DFT (r2SCAN) run on Tl3MoO3F3 (R3) finished: volume = 18.4 Å³/atom
DFT (PBEsol) run on orthorhombic BaSrHfS4 (Cmcm) finished: highest zone-centre vibration of the computed cell = 478.4 cm⁻¹, energy relative to the I4mm order = 0.628 meV/atom
DFT (r2SCAN) run on rhombohedral PdPtAgAu (R3m) finished: formation energy = -0.04 eV/atom
DFT (r2SCAN) run on tetragonal CrZnAl2 (I4/mmm) finished: interband ε2 (3 eV) = 22, interband ε2 (5 eV) = 12
vdW-DF3-opt1 run on tetragonal xenon(II) fluoride (I4/mmm) finished: lowest optical phonon at the zone centre (negative if imaginary) = 124.8 cm⁻¹
PBEsol+SOC run on monoclinic ferric iodide (C2/m) finished: largest spin moment on one atom = 3.430 μB, largest orbital moment on one atom, in size = 0.164 μB
hybrid DFT (HSE06) run on C10H8N2O3S (P-1) finished: computed band gap = 3.76 eV
DFT (r2SCAN) run on MgAg3In3 (R-3) (remark: metallic, and in good metals electrons carry most of the heat) finished: bulk over shear modulus = 2.08, longitudinal sound speed = 3.72 km/s, transverse sound speed = 2.02 km/s, mean sound speed = 2.25 km/s, Debye temperature = 238 K, minimum lattice thermal conductivity = 0.55 W/(m K)
r²SCAN+U run on Li6CrBr8 (I4/mmm) finished: Curie temperature = 7.8 K, mean field temperature = 10 K, Curie Weiss temperature = 10 K, magnon bandwidth = 3.0 meV, spin wave stiffness = 12 meV Å², exchange stiffness = 0.06 pJ/m
DFT (r2SCAN) run on orthorhombic Y2FeNiSi4 (Amm2) finished: field gradient Vzz (Fe) = -3.27 ×10²¹ V/m², field gradient's asymmetry (Fe) = 0.16, field gradient Vzz (Ni) = 0.36 ×10²¹ V/m², field gradient's asymmetry (Ni) = 0.81, quadrupole coupling size (Ni) = 1.41 MHz, highest NQR line (Ni) = 0.781 MHz
DFT (r2SCAN) run on monoclinic Mg2TaN3 (C2/c) finished: gap slope with pressure = -6.0 meV/GPa, computed gap slope with log volume = 0.95 eV, computed least direct gap slope with log volume = 0.21 eV, hydrostatic bulk modulus = 157 GPa
DFT (r2SCAN) run on cubic Hf4BN3 (Pm-3m) finished: superconducting gap = 0.62 meV, gap spread = 62 %, London penetration depth = 43 nm, coherence length = 160 nm, Sommerfeld coefficient with phonon enhancement = 7.9 mJ/(K² mol of formula units), states of both spins at Fermi level = 0.26 per eV per atom
r²SCAN with spin–orbit coupling run on rhombohedral InGa5As4 (R3m) (remark: The undoped crystal's own electrons and holes change the coefficient by 10 μV/K or more up to 10²⁰ per cm³ at 300 K, up to 10²⁰ at 600 K and up to 10²⁰ at 900 K, and the second set's often at heavier doping and lower temperature too. Those values, of which some even have their sign reversed, hang on the overlap, and on giving electrons and holes the same relaxation time. r2SCAN can close a real gap. HSE06 gives these bands no gap) finished: undoped Seebeck coefficient with scattering by density of states (300 K) = -15 μV/K, undoped Seebeck coefficient with scattering by density of states (600 K) = -27 μV/K, undoped Seebeck coefficient with scattering by density of states (900 K) = -35 μV/K
DFT (r2SCAN) run on orthorhombic Y3GaO6 (Cmc2_1) finished: depth of the self-trapped electron's level = 2.23 eV, electron self-trapping energy = 0.46 eV, depth of the level of an electron self-trapped on Y = 0.00 eV
DFT (PBEsol) run on HfMoWO9 (P4mm) (remark: doubtful: two programs disagree under PBEsol) finished: density of states within about 0.4 eV of the Fermi level = 0.515 states/eV per atom
DFT (r2SCAN) run on hexagonal zinc telluride (P6_3mc), +2% biaxial strain in the (0001) plane finished: volume = 29.4 Å³/atom; vs experimental value: unstrained ZnTe (F-43m): volume 28.22 Å³/atom (diffraction)
r²SCAN with spin–orbit coupling run on rhombohedral Mg4SnGe (R-3m), positive charge carriers (holes) (remark: The undoped crystal's own electrons and holes change the coefficient by 10 μV/K or more up to 10¹⁹ per cm³ at 300 K, up to 10¹⁹ at 600 K and up to 10²⁰ at 900 K, and the second set's often at heavier doping and lower temperature too. Those values, of which some even have their sign reversed, hang on the gap, and on giving electrons and holes the same relaxation time. r2SCAN usually makes a gap too narrow. HSE06 gives these bands a gap of 0.13 eV) finished: highest power factor over relaxation time (with a coefficient of at least 100 microvolt per K, 300 K) = 5.0 ×10¹⁰ W/(m K² s), highest power factor over relaxation time (with a coefficient of at least 100 microvolt per K, 600 K) = 23 ×10¹⁰ W/(m K² s), highest power factor over relaxation time (with a coefficient of at least 100 microvolt per K, 900 K) = 46 ×10¹⁰ W/(m K² s)
SevenNet-0 (machine-learned potential) run on tetragonal Zn3CoN (P4/mmm), +2% uniaxial strain along [001], other dimensions held finished: lowest optical phonon at the zone centre (negative if imaginary) = -53.04 cm⁻¹
PET-OMAD-S (machine-learned potential) run on orthorhombic W2Nb (Cmcm) finished: lowest optical phonon at the zone centre (negative if imaginary) = 120.7 cm⁻¹
hybrid DFT (HSE06) run on K3Cu2NiF9 (P-3m1) finished: sizes of the largest moments within atomic spheres (Ni) = 1.74 μB, sizes of the largest moments within atomic spheres (Cu) = 0.85 μB
r²SCAN+rVV10 run on Cs2SrTa6Cl18 (R-3) finished: mean Bader charge (Cs) = 0.88 e, mean Bader charge (Sr) = 1.64 e, mean Bader charge (Ta) = 1.43 e, mean Bader charge (Cl) = -0.67 e
r²SCAN+rVV10 shifted to the HSE06 gap run on monoclinic Na2ScPuSe4 (P2/m) finished: refractive index at 589 nm (nearly perpendicular to the ab plane) = 2.47, refractive index at 589 nm (along b) = 2.94, refractive index at 589 nm (at 7° from a) = 3.19
hybrid DFT (HSE06) run on PdGe3O8 (Cmmm) finished: computed least direct gap = 2.71 eV, computed band gap with spin-orbit coupling = 2.62 eV, density = 6.56 g/cm³, energy above competing phases = 34 meV/atom
SevenNet-l3i5 (machine-learned potential) run on rhombohedral W2VMoC4 (R3m) finished: lowest optical phonon at the zone centre (negative if imaginary) = -63.68 cm⁻¹
r²SCAN+rVV10 run on monoclinic BiScTe3 (C2/m) finished: density = 6.42 g/cm³, cohesive energy = 3.66 eV/atom
DFT (r2SCAN) run on Si-wadeite (potassium tetrasilicate) finished: formation energy = -2.86 eV/atom; vs experimental value: K2Si4O9 (triclinic, P-1): formation enthalpy -4315.8 kJ/mol, or -2.982 eV/atom (298 K)
PBE0 run on Pb4SSe2Te (R3m) finished: volume = 29.9 Å³/atom
r²SCAN+rVV10 run on monoclinic Ba2ScNpS6 (P2_1/c) finished: formation energy = -2.12 eV/atom
DFT (r2SCAN) run on BaCu3Zn2 (Cmcm) finished: permittivity at 633 nm (ε1) = -12, permittivity at 633 nm (ε2) = 16
DFT (r2SCAN) run on monoclinic Ta5Ni (C2/m) finished: reflectance (450 nm) = 58 %, reflectance (550 nm) = 63 %, reflectance (633 nm) = 66 %, reflectance (650 nm) = 66 %
r²SCAN with HSE06 band edges run on orthorhombic Ra2In2O5 (Ima2), interstitial O (remark: further charges may be stable) finished: zero phonon line (electron capture at charge -1) = 0.84 eV, relaxation energy (electron capture at charge -1) = 0.93 eV, mean phonon energy (electron capture at charge -1) = 38 meV, lower bound on the Huang Rhys factor (electron capture at charge -1) = 24.3, classical barrier to nonradiative capture (electron capture at charge -1) = 0.00 eV
DFT (r2SCAN) run on monoclinic Sr2SnO2S2 (C2/m), at 600 K finished: frequency below which heat is carried in 100 nm grains (50%) = 61 cm-1, frequency below which heat is carried in 100 nm grains (90%) = 261 cm-1